According to r2SCAN+U, Cs4FeMo3O12 (Cc) has a max. atomic moment of 3.41 μ_B, a volume magnetization μ0M of 0.00 T and an energy by which FM order is favored over the best competing order of -1 meV per magnetic atom. At the r²SCAN level, YMnFe4 (F-43m, #216) shows a max. atomic moment of 3.94 μ_B, a volume magnetization μ0M of 1.74 T, an abs(P(EF)) of 82 % and an energy by which FM order is favored over the best competing order of 36 meV per magnetic atom. At the r2SCAN+rVV10 level, La2Co2S5 (Cmc21, #36) shows a max. atomic moment of 2.44 μ_B and a volume magnetization μ0M of 0.00 T. At the HSE level, Sr7NiTi6Ir2O24 (P1, #1) shows a max. atomic moment of 1.65 μ_B, a volume magnetization μ0M of 0.00 T and an energy by which FM order is favored over the best competing order of -2 meV per magnetic atom. At the r²SCAN level, YHf2Co9 (R-3m) shows a max. atomic moment of 1.79 μ_B, a volume magnetization μ0M of 0.83 T, an abs(P(EF)) of 57 % and an energy by which FM order is favored over the best competing order of 58 meV per magnetic atom. According to r2SCAN+U, MgTi3O4 (C2/m, #12) has a max. atomic moment of 1.03 μ_B, a volume magnetization μ0M of 0.00 T and an abs(P(EF)) of 0.00 %. According to r²SCAN, Y2MnFeO6 (P21/c) has a max. atomic moment of 3.83 μ_B, a volume magnetization μ0M of 0.41 T and an energy by which FM order is favored over the best competing order of -106.1 meV per magnetic atom. According to r²SCAN, CoNiGe (P63/mmc, #194) has a max. atomic moment of 1.08 μ_B, a volume magnetization μ0M of 0.00 T, an abs(P(EF)) of 0.00 % and an energy by which FM order is favored over the best competing order of -24 meV per magnetic atom. At the r²SCAN level, Ni6InPb (P4/mmm, #123) (remark: the magnetic order is undecided) shows a max. atomic moment of 0.48 μ_B, a volume magnetization μ0M of 0.00 T, an abs(P(EF)) of 0.00 % and an energy by which FM order is favored over the best competing order of -1 meV per magnetic atom. According to r²SCAN, TiCr2Ir3 (C2/m, #12) has a max. atomic moment of 2.66 μ_B, a volume magnetization μ0M of 0.00 T, an abs(P(EF)) of 0.00 % and an energy by which FM order is favored over the best competing order of -199 meV per magnetic atom. At the r2SCAN+U level, Fe2IrO6 (P-31m, #162) shows a max. atomic moment of 3.87 μ_B, a volume magnetization μ0M of 0.92 T, an abs(P(EF)) of 10 % and an energy by which FM order is favored over the best competing order of 49 meV per magnetic atom. At the r2SCAN+U+rVV10 level, Cu2PdO3 (Cccm, #66) shows a max. atomic moment of 0.63 μ_B, a volume magnetization μ0M of 0.00 T and an energy by which FM order is favored over the best competing order of -35 meV per magnetic atom. According to r²SCAN, Ca3InO (Pm-3m, #221) (remark: the magnetic order is undecided) has a max. atomic moment of 0.11 μ_B, a volume magnetization μ0M of 0.03 T and an abs(P(EF)) of 9 %. According to r2SCANh, Ti15RuS32 (R-3m) (remark: the magnetic order is undecided) has a max. atomic moment of 0.70 μ_B and a volume magnetization μ0M of 0.02 T. As measured, CuV2O6 (triclinic, P-1) has an ordered moment of 0.7 μB (for Cu, 0 K, powder neutron diffraction with NMR extrapolation). At the HSE level, copper(II) metavanadate (Cmmm, #65) (remark: the magnetic order is undecided) shows a max. atomic moment of 0.75 μ_B, a volume magnetization μ0M of 0.00 T and an energy by which FM order is favored over the best competing order of 0.0 meV per magnetic atom. According to r²SCAN, NiTi2O5 (Cmcm, #63) has a max. atomic moment of 1.61 μ_B, a volume magnetization μ0M of 0.00 T and an energy by which FM order is favored over the best competing order of -4 meV per magnetic atom. According to r²SCAN, Fe2TaAl (P3m1, #156) has a max. atomic moment of 2.19 μ_B, a volume magnetization μ0M of 0.03 T, an abs(P(EF)) of 4 % and an energy by which FM order is favored over the best competing order of -29 meV per magnetic atom. According to r2SCAN+rVV10, vanadium monotelluride (R-3m, #166) has a max. atomic moment of 2.69 μ_B, a volume magnetization μ0M of 0.00 T and an energy by which FM order is favored over the best competing order of -81.3 meV per magnetic atom. At the r²SCAN level, NpHO (R-3m, #166) shows a max. atomic moment of 3.22 μ_B and a volume magnetization μ0M of 0.00 T. Experimentally, BaMnO3 (P63cm) has an ordered moment of 1.31 μB (for Mn, at 1.7 K, by neutron diffraction, on a powder). According to r2SCAN+U, barium manganese trioxide (P63cm, #185) has a max. atomic moment of 2.54 μ_B, a volume magnetization μ0M of 0.00 T and an energy by which FM order is favored over the best competing order of -99 meV per magnetic atom.